Calculated properties

With linear response in r²SCAN, we obtain for NaCl-type LaO an electron-phonon coupling constant λ (r2SCAN) of 1.12. Experiment gives it an electron–phonon coupling constant of 0.68 (polycrystal, by McMillan's formula, McMillan equation).